First-principles data

| formula | space group | system | functional | remark | result | experimental value |
|---|---|---|---|---|---|---|
| Ca<sub>2</sub>NiAl<sub>3</sub> | P6<sub>3</sub>/mmc | - | DFT (r2SCAN) | - | L* (CIELAB colour) 79; a* coordinate in CIELAB color space 1; yellowness (b*) -4; CIELAB chroma 4 | - |
| La<sub>7</sub>In | Fm-3m | - | DFT (r2SCAN) | - | nearest-neighbour La–In distance 3.64 angstrom; minimum La–La interatomic distance 3.64 angstrom | - |
| (SiO<sub>2</sub>)<sub>0.767</sub>(Al<sub>2</sub>O<sub>3</sub>)<sub>0.111</sub>(ZrO<sub>2</sub>)<sub>0.122</sub> glass | - | - | r2SCAN+rVV10 | a learned potential made the glass | electronic contribution to the dielectric constant 2.41; static dielectric constant 5.44 | - |
| Hf<sub>2</sub>Zr<sub>2</sub>CN<sub>3</sub> | P3m1 | - | DFT (PBEsol) | - | lowest zone-center optical phonon frequency (negative if imaginary) 93.01 cm⁻¹; phonon resistivity ρ<sub>ph</sub> perpendicular to c at room temperature 29.03 micro-ohm cm; c-axis resistivity due to electron-phonon scattering at room temperature 11.30 micro-ohm cm; electron-phonon coupling strength λ 0.395; average distance an electron travels between collisions at room temperature 8.129 nm | - |
| K<sub>2</sub>PI<sub>5</sub> | I4mm | - | hybrid DFT (HSE06) | - | calculated VBM–CBM gap 2.39 eV | - |
| Ca<sub>2</sub>BN<sub>2</sub> | I4/mmm | - | hybrid DFT (HSE06) | - | calculated VBM–CBM gap 0.00 eV | - |
| ZnGeAs<sub>2</sub> (101) [I-42d]/CdSiAs<sub>2</sub> (101) [I-42d] stack, fit 2 | - | - | r2SCAN+rVV10 with dielectric-dependent hybrid r2SCAN band edges | not checked against measurements | valence band step from CdSiAs<sub>2</sub> to ZnGeAs<sub>2</sub> 0.31 eV; conduction band step from CdSiAs<sub>2</sub> to ZnGeAs<sub>2</sub> -0.25 eV | - |
| C<sub>16</sub>H<sub>12</sub>Cl<sub>2</sub>O<sub>2</sub> | P-1 | - | r2SCAN+rVV10 | - | energy offset between the first and second valence bands 0.00 eV | - |
| ZnV2O6 | Amm2 | - | r2SCAN + SOC | - | spin-orbit-induced spin splitting in the valence band 0.00 meV; conduction-band spin splitting Δ<sub>c</sub> 0.00 meV | - |
| SnAs<sub>2</sub>Se<sub>4</sub> | R-3m | - | hybrid DFT (HSE06) | - | calculated band gap energy E<sub>g</sub> of the free-standing monolayer 0.68 eV | - |
| MgZn2-type ScRe<sub>2</sub>(0001) surface | - | half a layer of Re termination above Sc | DFT (r2SCAN) | - | specific surface energy 2.71 J m-2 | - |
| Ca<sub>2</sub>La<sub>2</sub>Sb<sub>2</sub>N | I4/mmm | - | r2SCAN+rVV10 | - | σ<sub>abs</sub>/V for a small spherical nanoparticle in water at λ = 400–700 nm 9.8 μm²/μm³; σ<sub>abs</sub>/V for a small spherical nanoparticle in water at λ = 700–1350 nm 6.5 μm²/μm³ | - |
| Na<sub>6</sub>Ca<sub>3</sub>Mn(CO<sub>3</sub>)<sub>6</sub>F<sub>2</sub> | P1 | - | r2SCAN+U | - | energy above the convex hull 2 meV/atom; volumetric mass density 2.74 g/cm³ | - |
| NaNdGa<sub>4</sub>Se<sub>8</sub> | Fddd | - | r2SCAN+rVV10 | - | effective mass of electrons along the crystallographic b axis 0.46 m0; a-axis electron effective mass 0.52 m0; electron effective mass along the c axis 1.2 m0 | - |
| Pt<sub>3</sub>Au<sub>2</sub>Cu<sub>4</sub> | C2/m | - | hybrid DFT (HSE06) | - | DOS near E<sub>F</sub> (about ±0.2 eV) 0.252 states/eV per atom | - |
| CeBr2Cl2 | P2/c | - | r2SCAN+rVV10 | - | elastic modulus c<sub>46</sub> -0.1 GPa | - |
| HfTe<sub>2</sub> (0001) [P-3m1]/SiC (110) [F-43m] stack | - | - | r2SCAN+rVV10 | this method failed a lab check: work of separation | interface separation energy 0.34 J m-2 | - |
| LiBeP | P4/nmm | - | PBEsol, with HSE06's band energies | - | share of electron resistivity from LA and TA phonon scattering (nearest 5%) 5 %; momentum relaxation time τ<sub>m</sub> of electrons 51 fs; best-axis electron mobility from a full-matrix-element calculation 370 cm²/(V s); abs(S) at n<sub>e</sub> = 10¹⁸ cm⁻³ (same model) 330 uV/K; electron density-of-states effective mass (HSE06) 0.42 m0; ab-plane electron mobility μ<sub>e</sub> for tetragonal, trigonal or hexagonal symmetry 370 cm²/(V s) | - |
| AgAs<sub>2</sub>(001) surface | P2<sub>1</sub>/c | 15.4 Å film | DFT (PBEsol) | - | specific surface energy 0.84 J m-2 | - |
| AuTeBr8 | P-1 | - | r2SCAN+rVV10 | - | pressure coefficient of the band gap dE_g/dP -35.5 meV/GPa; calculated dE_g/d ln V 0.44 eV; calculated slope of the minimum direct gap vs. ln(V/V<sub>0</sub>) 0.34 eV; K 12.3 GPa | - |
| TiNb<sub>2</sub>Zn | P4mm | - | DFT (r2SCAN) | - | bulk modulus B 133 GPa | - |
| RuAl<sub>1−x</sub>Sc<sub>x</sub> (x = 0.767) | Pm-3m | random alloy | DFT (r2SCAN) | - | mean nearest-neighbour Ru–Al distance 2.67 angstrom; mean nearest-neighbour Ru–Sc distance 2.74 angstrom | - |
| Na<sub>2</sub>CaP<sub>2</sub>S<sub>6</sub>·8H<sub>2</sub>O | C2/c | - | r2SCAN+rVV10 shifted to the HSE06 gap | - | long-wavelength limit of the optical refractive index n<sub>∞</sub> 1.86; high-frequency dielectric constant 3.46; n at 589 nm 1.91; long-wavelength birefringence 0.045; birefringence at 589 nm 0.048; Abbe no. 26 | - |
| KTlCdF<sub>4</sub> | I4mm | - | hybrid DFT (HSE06) | - | calculated VBM–CBM gap 5.15 eV | - |
| CuAlO<sub>2</sub> (10-10) [P6<sub>3</sub>/mmc] with an Ag (100) [Fm-3m] overlayer | - | - | r2SCAN+rVV10 with HSE06 band edges | this method failed a lab check: a barrier's change between two metals on one substrate | n-type SBH 1.20 eV; p-type SBH 2.31 eV | - |
| Fe<sub>7</sub>Ti<sub>3</sub>O<sub>15</sub> | Cc | - | r2SCAN+U | - | effective mass of electrons along the crystallographic b axis 6.7 m0; a-axis electron effective mass 13 m0 | - |
| Y<sub>5</sub>Au<sub>2</sub>Sb | I4/mcm | - | DFT (r2SCAN) | - | formation enthalpy -0.87 eV/atom | - |
| BaCoOS(100) surface | Cmcm | BaCoOS termination above BaCoOS, from the bulk band edges | hybrid DFT (HSE06) | - | surface electron affinity 1.78 eV | - |
| Cu<sub>6</sub>MgOF<sub>11</sub> | P1 | - | r2SCAN+U | - | O quadrupolar coupling constant C<sub>Q</sub> (absolute value) 1.23 MHz; maximum oxygen nuclear quadrupole resonance (NQR) frequency 0.326 MHz | - |
| NaCrSe<sub>2</sub> | P-3m1 | - | DFT (PBEsol) | - | mean atomic volume 20.3 Å^3/atom | NaCrSe2 (R-3m): volume 20.50 Å³/atom (300 K, diffraction) |
| BaB<sub>2</sub>O<sub>4</sub> | R-3c | - | DFT (r2SCAN) | - | B/G 2.91; longitudinal speed of sound 4.26 km/s; S-wave velocity V<sub>S</sub> 2.07 km/s; v<sub>m</sub> 2.33 km/s; T<sub>D</sub> 286 K; amorphous limit of the lattice thermal conductivity 0.80 W m⁻¹ K⁻¹ | - |
| CsTl2NpCl6 | P21/c | - | r2SCAN+U | - | energy above the convex hull 33 meV/atom; volumetric mass density 4.58 g/cm³ | - |